Calculated properties

Within r²SCAN, LaRh3Si2(101) surface in Imma, orthorhombic (outermost layer Rh, subsurface 2 Si and, on the other side, outermost layer 2 Si, subsurface LaRh2) is found to have an average surface energy of 1.68 J/m² and a mean direction-averaged surface stress (tensile positive) of 2.0 N/m.
InGa2AlAs4 in Pm, monoclinic (under uniaxial strain of +1.5% in the [100] direction, other dimensions fixed) was studied in PBEsol, where its strain energy equals 1.858 meV per atom and its σ (uniaxial, tension positive) equals 1.726 GPa.
the InGaP2(001)/Pd2Ga interface was studied in r2SCAN with HSE06 band edges (remark: this method failed its lab check), where its n-type Schottky barrier height equals 1.09 eV and its p-type Schottky barrier height equals 0.64 eV.
Within r2SCAN+rVV10, Sn2Te5 in C2/m, monoclinic is found to have an area-normalized exfoliation energy of 24.3 meV/Å².
Within HSE06, N_O in tetragonal rutile SnO2 (remark: N_O(+4) may not be converged; the host may rearrange around N_O(+4)) is found to have a metastable charge-state transition level (4+/3+) referenced to the VBM of 1.03 eV and a metastable charge-state transition level (4+/3+) under the CBM of 1.81 eV.
Within r2SCAN+U+rVV10, Cu2(OH)3Cl in P21/m, monoclinic is found to have a magnetic moment of 0.00 Bohr magnetons per atom.
Within r²SCAN, Pr2Zn17 in P63/mmc, hexagonal is found to have a V/N of 16.0 Å^3/atom. When Pr2Zn17 (R-3m) is measured, the volume is 16.58 Å³/atom (diffraction).
C16H10O10Zn2 in P-1, triclinic was studied in r2SCAN+rVV10, where its bulk modulus equals 27 GPa.
Within r2SCAN+rVV10 with HSE06 band edges, a cubic HfO2(111)/BaZrN2(001) heterostructure is found to have a VBO (film relative to the substrate) of -2.82 eV and a CBO (film relative to the substrate) of 0.63 eV.
Within HSE06 + SOC, valence-band holes in Ga7AlSb8 in F-43m, cubic is found to have a maximum power factor divided by relaxation time at 600 K with a Seebeck coefficient magnitude of at least 100 μV/K of 13 ×10¹⁰ W/(m K² s) and a maximum power factor divided by relaxation time at 900 K with a Seebeck coefficient magnitude of at least 100 μV/K of 31 ×10¹⁰ W/(m K² s).
Tl3SbS3 in R3m, rhombohedral was studied in r²SCAN (remark: signs depend on the cell's orientation), where its second-harmonic generation coefficient d33 equals 29.8 pm/V, its second-harmonic generation coefficient d22 equals -9.58 pm/V and its second-harmonic generation coefficient d31 equals -8.88 pm/V.
Y3GeN2 in P63/mmc, hexagonal was studied in HSE06, where its calculated E_gap equals 0.00 eV.
Within HSE06, Mg2Ta2O7(001) surface in P-1, triclinic (outermost layer a half-occupied layer of O, subsurface O and Mg, from the bulk band edges) is found to have a surface EA of 3.09 eV.
EuPdIn2(001) surface in Cmcm, orthorhombic (outermost layer In, subsurface EuPd) was studied in r²SCAN, where its tensile surface stress τ averaged over in-plane directions equals 0.8 N/m.
Within r2SCAN+rVV10, K2PdVSe4 in Fddd, orthorhombic is found to have an abs. cross section per particle volume (small sphere in water, 400–700 nm) of 14 μm²/μm³ and an abs. cross section per particle volume (small sphere in water, 700–1350 nm) of 4.5 μm²/μm³.
Electrons in AgBiOS in P4/nmm was studied in HSE06 + SOC, where its maximum power factor divided by relaxation time at 300 K with a Seebeck coefficient magnitude of at least 100 μV/K equals 2.2 ×10¹⁰ W/(m K² s) and its maximum power factor divided by relaxation time at 600 K with a Seebeck coefficient magnitude of at least 100 μV/K equals 7.2 ×10¹⁰ W/(m K² s).
ReIr4 in I4/m, tetragonal was studied in MACE-MPA-0 (machine-learned potential), where its bulk modulus equals 400 GPa.
Sc2MnFeSi2C in Cm, monoclinic was studied in r²SCAN, where its shear modulus of elasticity equals 79.0 GPa, its modulus of elasticity in tension equals 196 GPa, its Poisson's ratio equals 0.24, its D_calc equals 4.52 g/cm³, its bulk modulus B equals 123 GPa and its A^U equals 0.51.
Within r2SCAN with HSE06 band edges, K on Ba's site in Ba2CaWO6 in I4/m is found to have a number of unpaired electrons (q = +1) of 0.00, a number of unpaired electrons (q = 0) of 1 and a number of unpaired electrons (q = -1) of 0.00.
Within r2SCAN+U and HSE06, MgCoF6 in P-31c, trigonal is found to have a strongest infrared line wavenumber of 622 1/cm, an absolute infrared intensity of the most intense band of 548 km/mol, a sum of infrared (IR) band intensities of 2451 km/mol and a max. polar LO freq. of 716 1/cm.
GeAsSe(001) on a Si2N2O(110) substrate was studied in r2SCAN+rVV10, where its ideal work of separation (W_sep) equals 0.72 J/m², its shortest nearest-neighbor distance across the interface equals 2.46 Å and its interface dipole barrier equals -1.51 eV.
V5Si4 in P41212, tetragonal was studied in r²SCAN, where its Fermi-level DOS projected onto V 3d orbitals (per eV per V atom) equals 1.17 and its Fermi-level DOS projected onto Si 3p orbitals (per eV per Si atom) equals 0.078.
Within LDA, a freestanding sheet of SnZnSSe in R3m, rhombohedral (1L) is found to have a calculated E_gap of 1.67 eV.
Within r²SCAN, Pt2GaSn(100) surface in P21/m, monoclinic (outermost layer 2 Pt, subsurface Sn) is found to have a vertical relaxation of surface platinum (negative towards the centre of the slab) of -0.17 Å.